Calculated properties

a half-Heusler TaRuSb (110)/chalcopyrite-type zinc tin antimonide (110) heterostructure was studied in r²SCAN+rVV10 with HSE06 band edges, where its ΔEv (film relative to the substrate) equals -0.24 eV and its ΔEc (film relative to the substrate) equals 0.65 eV.
tetragonal HfZrMnCo in P4mm, No. 99 was studied in r²SCAN + SOC, where its Mn orbital moment for magnetization along the c axis equals -0.036 Bohr magnetons and its Co orbital moment for magnetization along the c axis equals 0.056 Bohr magnetons.
Within hybrid DFT (HSE06), rock-salt ZnO in Fm-3m (+0.5% uniaxial strain along [001]) is found to have a crystal density of 6.912 g/cc, a mean nearest-neighbor separation of 2.133 Å, a minimum first-shell coordination distance d_min of Zn of 2.133 Å, a maximum distance from Zn to its first-shell neighbors of 2.148 Å and a mean lateral strain ε_lat of -0.185 %. Experimentally, unstrained ZnO (rock salt, Fm-3m) has a density of 6.91 g/cm³.
Within r²SCAN+rVV10, NaZn2(SO3)2(OH)·H2O in P-1 is found to have an energy above the ground-state hull of 88 meV atom⁻¹, a cohesion energy of 3.98 eV per atom and a crystal density of 3.34 g/cc.
Within DFT (r2SCAN), cubic Ba₂ScGeO₆ in Fm3̄m, No. 225 is found to have an unscreened free-electron (Drude) plasma energy of 1.83 eV, a lowest plasmon frequency of 1.15 eV, a width Δ(ħω) of the transparency band above the plasmon of 0.49 eV, a solar absorptance at zero transmittance of 81 %, a luminous transmittance T_lum for a 10 nm thin film of 96 % and an absorptive part ε2 of the interband dielectric function averaged from 800 to 2500 nm of 1.3.
Within r²SCAN+rVV10, tetragonal Cu₂HgSnSe₄ in P4̄2₁m, No. 113 is found to have a ΔHf of -0.30 eV per atom.
Within r²SCAN+U, trigonal Rb₃AcNp₂O₉ in P3̄m1, No. 164 is found to have a magnitude of the spin contribution to the neptunium magnetic moment in the presence of SOC of 1.01 Bohr magnetons.
Within r²SCAN+rVV10, orthorhombic La₂Se₅ in Cmcm, No. 63 is found to have a Bader partial charge averaged over La sites of 1.79 e and a Bader partial charge averaged over Se sites of -0.72 e.
HfTi3C4 in Pm-3m was studied in DFT (r2SCAN), where its dNN(Hf–C) equals 2.21 Å and its dNN(Ti–C) equals 2.21 Å.
Within DFT (r2SCAN), trigonal AgSbTeO₆(101̄2) surface in P3̄1c, No. 163 (terminated by 2 O over 2 O and SbTe, from the bulk band edges) is found to have a surface ionization potential (IP) of 6.80 eV.
Within r²SCAN+rVV10, cubic La₃GaBr₃ in Pm3̄m, No. 221 is found to have a volume of 32.5 A^3/atom. In experiments on La3GaBr3 (Pm-3m), the volume is 32.03 Å³/atom (diffraction).
rhombohedral PdRuF₆ in R3̄, No. 148 was studied in DFT (r2SCAN), where its effective mass of electrons equals 7.30 m0.
rhombohedral BaMg₂Ag₄Al in R3̄m, No. 166 was studied in DFT (r2SCAN), where its real part ε1 of the complex permittivity for 633 nm light equals -6.2 and its imaginary part of the dielectric function at 633 nm equals 12.
tetragonal Mo₂TiC₃ in I4/mmm, No. 139 was studied in DFT (r2SCAN), where its crystal density equals 7.416 g/cc, its mean nearest-neighbor separation equals 2.123 Å, its unit-cell parameter a equals 3.080 Å, its cell parameter along the c axis equals 13.02 Å and its mean distance d_avg of the 6 nearest atoms from the Mo site equals 2.177 Å.
Within DFT (r2SCAN), hexagonal Sc₂Zn₆Sn₃ in P6̄2m, No. 189 is found to have an interband contribution to ε2 at 3 eV of 20 and an interband contribution to ε2 at 5 eV of 6.6.
monoclinic Li₃VO₄·8H₂O in Pc, No. 7 was studied in r²SCAN+rVV10 shifted to the HSE06 gap, where its refractive index at 589 nm approximately along c* equals 1.58, its index of refraction at 3° to the a-axis for a wavelength of 589 nm equals 1.59 and its refractive index along the b axis at 589 nm equals 1.59.
Within hybrid DFT (HSE06), Sc vacancy in K4Er3ScO8 in R-3m (remark: 4f levels left out) is found to have a (3−/2−) triple acceptor level above the valence band of 1.60 eV and a (3−/2−) triple acceptor level below the conduction band of 3.90 eV.
Within HSE06 + SOC, electrons in Tl6TeO12 in R-3 is found to have a thermopower S with 1e+18 carriers/cm³ at 600 K of -336 μV/K, a thermopower S with 1e+19 carriers/cm³ at 600 K of -156 μV/K and a thermopower S with 1e+20 carriers/cm³ at 600 K of -46 μV/K.
rhombohedral ordered Mg₀.₅Zn₀.₅S in R3m, No. 160 was studied in DFT (r2SCAN), where its EFG Vzz (Mg) equals 0.072 ×10²¹ V/m², its asymmetry parameter of the electric field gradient at Mg equals 0.00, its size of the Mg NMR quadrupolar coupling CQ equals 0.347 MHz, its Mg NQR frequency ν_NQR (highest line) equals 0.104 MHz, its EFG Vzz (Zn) equals -0.52 ×10²¹ V/m² and its asymmetry parameter of the electric field gradient at Zn equals 0.00.
The N_Se defect in orthorhombic Ba₂AsSe₃Br in Pnma, No. 62 (site 8d at 0.21 0.0 0.42) was studied in r²SCAN+rVV10 with HSE06 band edges, where its number of unpaired spins in charge state +1 equals 0.00, its number of unpaired spins in charge state 0 equals 1 and its number of unpaired spins in charge state -1 equals 0.00.
triclinic C₁₀H₈N₂OS₂ in P1̄, No. 2 was studied in r²SCAN+rVV10 shifted to the HSE06 gap, where its photon energy hν at the 1 per micron onset of direct absorption equals 3.39 eV, its calculated optical absorption onset relative to Eg equals 0.02 eV, its photon energy hν at the 10 per micron onset of direct absorption equals 3.43 eV, its direct-transition absorption coefficient α(589 nm) equals 0.00 per μm and its theoretical maximum power conversion efficiency of a 0.5 μm thick solar cell from direct absorption equals 1.7 %.
Within r²SCAN+U, K2PuO3 in C2/m is found to have an energy above the ground-state hull of 0.0 meV atom⁻¹ and a crystal density of 5.93 g/cc.
Ca2Zn2P3 in C2/m (at 300 K) was studied in DFT (r2SCAN), where its κL equals 3.1 W/(m K), its monoisotopic lattice thermal conductivity equals 3.2 W/(m K), its phonon thermal conductivity κph in grains of size 100 nm equals 2.2 W/(m K), its lattice heat diffusivity equals 1.6 mm²/s, its ρc_v equals 1.92 MJ/(m³ K) and its heat-capacity-weighted anharmonic linewidth-to-frequency ratio in percent equals 2.1.
Within HSEsol, trigonal MgLaCo₂P₂ in P3̄m1, No. 164 is found to have a wavenumber of the lowest-lying optical phonon at the Brillouin zone centre (negative if imaginary) of 111.1 cm^-1.
tetragonal LiBaTlSb₂ in I4̄m2, No. 119 was studied in MACE-MPA-0 (machine-learned potential), where its volume equals 32.0 A^3/atom.
Within DFT (r2SCAN), orthorhombic Ca₃MgO₄ in Cmmm, No. 65 (-1.6% uniaxial strain along [001]) is found to have a strain energy Es of 2.057 meV atom⁻¹ and a stress along the uniaxial loading direction (positive for tension) of -3.265 GPa.
monoclinic Cd₂FeI₆ in C2/m, No. 12 was studied in r²SCAN+U+rVV10, where its magnitude of the spin contribution to the iron magnetic moment in the presence of SOC equals 3.66 Bohr magnetons.
MgS in P63/mmc (on the lattice of MgSe) was studied in r²SCAN0, where its calculated Eg equals 4.71 eV.
monoclinic La₆SnSe₅ in C2/m, No. 12 was studied in r²SCAN+rVV10, where its occupied Sn 5p band centre relative to EF equals -1.55 eV, its 4p orbital population per Se atom (occupied states) equals 4.5 and its occupied Se 4p band centre relative to EF equals -4.32 eV.
Within DFT (r2SCAN), monoclinic Ca₃AgZn₃ in C2/m, No. 12 is found to have an EFG Vzz (Ag) of 2.68 ×10²¹ V/m² and an asymmetry parameter of the electric field gradient at Ag of 0.94.
tetragonal Cs₂PbGe in I4̄2d, No. 122 (temperature: 300, mass of: Pb, mass: 72.6) was studied in Boltzmann equation in r²SCAN, with Pb's mass set to 72.6, where its off-diagonal share of the phonon thermal conductivity at room temperature from r2SCAN Boltzmann transport with one atomic species assigned a different mass equals 51.17 %, its four-phonon contribution to the total scattering rate of heat-carrying phonons at room temperature with one element's mass modified (BTE, r2SCAN) equals 10.4 %, its phonon mean free path at 50% cumulative lattice thermal conductivity at room temperature (BTE, r2SCAN, one element's mass changed) equals 13.0 nm, its lattice thermal conductivity along the a axis at room temperature from the Boltzmann transport equation in r2SCAN with the atomic mass of one element changed equals 0.24 W/(m K), its b-direction κph at room temperature from the Peierls–Boltzmann equation at the r²SCAN level, with one element assigned a different atomic mass equals 0.24 W/(m K) and its lattice thermal conductivity along the c axis at room temperature (BTE, r2SCAN, one element's mass modified) equals 0.21 W/(m K).
tetragonal MoFe₂Ni₉ in P4/mmm, No. 123 was studied in DFT (r2SCAN), where its CIE L* equals 86, its CIELAB a* (+ red, − green) equals 1, its b* (CIELAB color) equals 2 and its metric chroma C*ab equals 2.